Simulation summary

* NaCaTaSe2S2 (Pnma): r²SCAN+rVV10 with independent particles and HSE06's gap electronic contribution to the relative permittivity at the independent-particle level 5.01, Vd 10.3, spread of the absorption onset energy E_onset between polarisations 0.13 eV, theoretical maximum solar cell efficiency for a film 500 nm thick 2.1 %, linear absorption coefficient at a wavelength of 589 nm 0.00 per μm
* ScP5 (P21/m): r²SCAN with independent particles and G0W0's gap electronic contribution to the relative permittivity at the independent-particle level 13.33, spread of the absorption onset energy E_onset between polarisations 0.33 eV, theoretical maximum solar cell efficiency for a film 500 nm thick 15.4 %
* AgLuSe₂ (P4̄2₁m), gap: HSE06, wavelength: 589, thickness: 500: r²SCAN with independent particles and HSE06's gap electronic contribution to the relative permittivity at the independent-particle level 7.66
* HgK₄Cs₂S₃ (R3m), gap: HSE06, wavelength: 589, thickness: 500: r²SCAN+rVV10 with independent particles and HSE06's gap electronic contribution to the relative permittivity at the independent-particle level 3.72
* RbTe (Pbam): an independent-particle absorption spectrum (r²SCAN, shifted to HSE06's gap) electronic contribution to the relative permittivity at the independent-particle level 5.35, spread of the absorption onset energy E_onset between polarisations 1.08 eV, calculated energy of the absorption threshold above the fundamental gap 0.59 eV
* RbKP3 (Fmmm): r²SCAN+rVV10 with independent particles and HSE06's gap electronic contribution to the relative permittivity at the independent-particle level 6.09, spread of the absorption onset energy E_onset between polarisations 0.43 eV, linear absorption coefficient at a wavelength of 589 nm 10.07 per μm
* ordered Ba₀.₅Sr₀.₅As (P6₃/mmc): r²SCAN+rVV10 with independent particles and r²SCAN+rVV10's gap electronic contribution to the relative permittivity at the independent-particle level 9.48, spread of the absorption onset energy E_onset between polarisations 0.39 eV
* CdCsSb (P6₃/mmc): r²SCAN+rVV10 with independent particles and HSE06's gap electronic contribution to the relative permittivity at the independent-particle level 10.20, spread of the absorption onset energy E_onset between polarisations 1.34 eV, theoretical maximum solar cell efficiency for a film 500 nm thick 24.4 %, linear absorption coefficient at a wavelength of 589 nm 18.24 per μm
* Rb₂SBr₆ (Fm3̄m): r²SCAN+rVV10 with independent particles and r²SCAN+rVV10's gap electronic contribution to the relative permittivity at the independent-particle level 6.59, spread of the absorption onset energy E_onset between polarisations 0.00 eV
* AgI₃ (P6̄m2), gap: HSE06, wavelength: 589, thickness: 500: r²SCAN with independent particles and HSE06's gap electronic contribution to the relative permittivity at the independent-particle level 4.27
* Cd₂Br₅CN (Cm): r²SCAN+rVV10 with independent particles and HSE06's gap electronic contribution to the relative permittivity at the independent-particle level 3.71, spread of the absorption onset energy E_onset between polarisations 2.40 eV, theoretical maximum solar cell efficiency for a film 500 nm thick 3.2 %, linear absorption coefficient at a wavelength of 589 nm 0.00 per μm
* ordered Mg₀.₂₅Cd₀.₇₅Cl₂ (R3̄m), gap: HSE06, wavelength: 589, thickness: 500: r²SCAN+rVV10 with independent particles and HSE06's gap electronic contribution to the relative permittivity at the independent-particle level 3.28
* W₂Hg₂O₇ (P1̄): r²SCAN with independent particles and HSE06's gap electronic contribution to the relative permittivity at the independent-particle level 4.82, Vd 15.5, spread of the absorption onset energy E_onset between polarisations 0.32 eV, linear absorption coefficient at a wavelength of 589 nm 0.00 per μm
* TiNBr (Pca2₁), gap: HSE06, wavelength: 589, thickness: 500: r²SCAN+rVV10 with independent particles and HSE06's gap electronic contribution to the relative permittivity at the independent-particle level 4.96
* Mo₂Hg₂O₇ (P1̄): r²SCAN with independent particles and HSE06's gap electronic contribution to the relative permittivity at the independent-particle level 5.27, Vd 11.9, spread of the absorption onset energy E_onset between polarisations 0.23 eV, linear absorption coefficient at a wavelength of 589 nm 0.00 per μm
* 2H-SiC (P63mc): r²SCAN+rVV10 with independent particles and HSE06's gap electronic contribution to the relative permittivity at the independent-particle level 6.24, Vd 32.3, spread of the absorption onset energy E_onset between polarisations 0.19 eV, theoretical maximum solar cell efficiency for a film 500 nm thick 0.0 %, linear absorption coefficient at a wavelength of 589 nm 0.00 per μm [expt.: electronic permittivity = 6.84 (along c, long-wavelength limit of Cauchy fit to measured indices)]
* Cs₃BN₂ (C2/c): an independent-particle absorption spectrum (r²SCAN+rVV10, shifted to HSE06's gap) electronic contribution to the relative permittivity at the independent-particle level 4.08, spread of the absorption onset energy E_onset between polarisations 0.08 eV, calculated energy of the absorption threshold above the fundamental gap 0.54 eV
* SiBr₂Cl₄ (C2): r²SCAN+rVV10 with independent particles and HSE06's gap electronic contribution to the relative permittivity at the independent-particle level 3.86, spread of the absorption onset energy E_onset between polarisations 4.55 eV, theoretical maximum solar cell efficiency for a film 500 nm thick 21.4 %
* Mg2ZnP2 (P3m1): an independent-particle absorption spectrum (r²SCAN, shifted to HSE06's gap) electronic contribution to the relative permittivity at the independent-particle level 9.10, zero-frequency birefringence at the independent-particle level 0.088, independent-particle refractive index in the long-wavelength limit 3.02, spread of the absorption onset energy E_onset between polarisations 0.03 eV, calculated energy of the absorption threshold above the fundamental gap 0.70 eV
* HgCa₂Br₆ (P3̄1m), gap: HSE06, wavelength: 589, thickness: 500: PBE with independent particles and HSE06's gap electronic contribution to the relative permittivity at the independent-particle level 4.00
* HgCsTeF (Cmc2₁), gap: own, wavelength: 589, thickness: 500: r²SCAN with independent particles and r²SCAN+rVV10's gap electronic contribution to the relative permittivity at the independent-particle level 6.60
* WMoS4 (P-6m2): r²SCAN+D4 with independent particles and r²SCAN+D4's gap electronic contribution to the relative permittivity at the independent-particle level 10.94, spread of the absorption onset energy E_onset between polarisations 0.71 eV